Task: estimate the r²SCAN result for tetragonal AuPtSc (I4mm).
Answer: magnetic moment per atom 0.00 μB/atom

Q: What does HSE06 give for tetragonal Cs2O4SnZn (I-4)?
A: The theoretical direct band gap is 3.77 eV.

Q: What does r²SCAN give for a (10-13)-oriented hexagonal AgLaSn surface (P63mc)?
A: The surface energy γ is 1.04 J/m^2.

Q: What does r2SCAN+rVV10 give for orthorhombic Ga2Os (Fddd)?
A: The mean atomic volume is 14.0 Å³ per atom.

Q: What does r2SCAN+rVV10 give for tetragonal LaMnOSb (P4/nmm)?
A: The spontaneous magnetization is 0.00 T.

Q: What does r2SCAN+rVV10 give for Li2CuN (P-3m1)?
A: The ΔEf is -0.35 eV/atom.

Task: estimate the r2SCAN+rVV10 result for monoclinic CsNaSe5Sn2 (Cc).
Answer: magnetic moment per atom 0.00 μB/atom

Task: estimate the PET-OMat-S (machine-learned potential) result for rock-salt ScAs (Fm-3m).
Answer: polycrystalline shear modulus in the Voigt-Reuss-Hill approximation 50.32 GPa, aggregate Young's modulus Y (VRH) 125.6 GPa, second-order elastic constant C11 187.8 GPa, second-order elastic constant C12 30.75 GPa, second-order elastic constant C44 37.07 GPa and Poisson's ratio νH in the Hill approximation 0.248

Q: What does r²SCAN give for cubic CCd2La3 (P4132)?
A: The magnetic moment per atom is 0.00 μB/atom.

Q: What does PBE give for cubic GeHg2 (Fm-3m)?
A: The incompressibility is 41 GPa.

Q: What does PBEsol give for the Sn_Ga defect in orthorhombic Al2GaP3 (Imm2) (-2% biaxial strain in the (100) plane (cubic {110}), 1 in 5 substituted)?
A: The a is 3.785 Å, the unit cell dimension b is 3.986 Å, the c lattice constant is 16.04 Å, the average bond length at the dopant site (4 nearest neighbors) is 2.520 Å and the change in average atomic volume is 1.813 %.

Q: What does HSE06 give for cubic AgPZn (F-43m)?
A: The theoretical Eg is 0.00 eV.

Task: estimate the r²SCAN result for InAlCm2O6 (P21/c).
Answer: E_hull (compound itself excluded from the hull) 30 meV per atom

Task: estimate the r²SCAN result for monoclinic CoLiS2Tl (P21/c).
Answer: magnetic moment per atom 0.00 μB/atom

Q: What does LDA give for cubic Pb3Y (Pm-3m) (remark: doubtful)?
A: The density of electronic states g(E) within roughly 0.2 eV on either side of the Fermi level is 0.524 states/eV per atom and the average Fermi velocity is 6.135 10⁵ m/s.

Q: What does r²SCAN give for orthorhombic GaLaOS2 (Pbcm)?
A: The density is 5.16 g cm⁻³, the E_hull (compound itself excluded from the hull) is 13 meV per atom and the crystal binding energy relative to isolated atoms is 5.26 eV/atom.

Q: What does PBE give for hexagonal AgIn3Mg3Pd2 (P-62m)?
A: The mean atomic volume is 19.7 Å³ per atom.

Q: What does GFN1-xTB (tight binding) give for cubic BAs (F-43m) (+1.2% biaxial strain in the (110) plane)?
A: The mean atomic volume is 13.3 Å³ per atom.
Experiment gives unstrained BAs (F-43m) a volume of 13.63 Å³/atom (diffraction).

Task: estimate the r2SCAN, from the optical spectrum result for hexagonal PPtZr (P-6m2).
Answer: free-carrier plasma energy 4.50 eV

Q: What does PBE give for orthorhombic CoFeSc (Imma)?
A: The ΔEf is -0.33 eV/atom.

Task: estimate the r²SCAN result for LiFeAs (P4/nmm).
Answer: mean atomic volume 15.7 Å³ per atom
Experiment gives it a volume of 14.94 Å³/atom (100 K, diffraction).

Task: estimate the PET-OMAD-S (machine-learned potential) result for rock-salt potassium bromide (Fm-3m) (pressure: 1.5 GPa).
Answer: mean atomic volume 32.4 Å³ per atom
When KBr (Fm-3m) at ambient pressure is measured, the volume is 35.94 Å³/atom (diffraction).

Task: estimate the r²SCAN result for B32 CdLi.
Answer: density 5.34 g cm⁻³, E_hull (compound itself excluded from the hull) -16 meV per atom, crystal binding energy relative to isolated atoms 1.59 eV/atom and Fermi-level density of states 0.31 per eV per atom

Task: estimate the rev-vdW-DF2 result for calomel (mercury(I) chloride).
Answer: density 7.04 g cm⁻³ and E_hull (compound itself excluded from the hull) -79 meV per atom
Measurements on it find a density of 7.16 g/cm³ (calomel).

Q: What does PBE give for hexagonal BaMn2O6Pb (P63/mmc)?
A: The magnetic moment per atom is 0.00 μB/atom.

Task: estimate the r²SCAN result for trigonal BeFeNiSi2 (P3m1).
Answer: maximum local moment m_max 1.24 μ_B, spontaneous magnetization 0.24 T, magnitude of the spin polarisation of the Fermi-level density of states 32 % and energy by which FM order is favored over the best competing order 7 meV per magnetic atom

Q: What does r2SCAN+rVV10 give for Te6O11Cl2 (Cmcm)?
A: The density is 5.52 g cm⁻³, the E_hull (compound itself excluded from the hull) is -27 meV per atom and the crystal binding energy relative to isolated atoms is 3.68 eV/atom.
Experimentally, it has a density of 5.52 g/cm³ (X-ray density).

Task: estimate the r2SCAN+rVV10 result for La2Th3Si3C (P63/mcm).
Answer: ΔEf -0.65 eV/atom

Q: What does r²SCAN give for monoclinic Br2Cs3CuF3 (P2/m)?
A: The density is 4.60 g cm⁻³, the E_hull (compound itself excluded from the hull) is 33 meV per atom and the crystal binding energy relative to isolated atoms is 3.42 eV/atom.

Task: estimate the r²SCAN result for arsenopyrite-type FeSSb.
Answer: density 7.06 g cm⁻³, E_hull (compound itself excluded from the hull) 114 meV per atom and crystal binding energy relative to isolated atoms 3.64 eV/atom
When it is measured, the density is 6.72 g/cm³ (gudmundite, mineral, specific gravity).

Q: What does r²SCAN give for monoclinic As3BrHg2 (C2/c)?
A: The clamped-ion permittivity ε∞ computed with the r2SCAN functional is 11.72.

Q: What does r²SCAN give for cubic Laves phase LuAl2 (Fd-3m)?
A: The ΔEf is -0.54 eV/atom.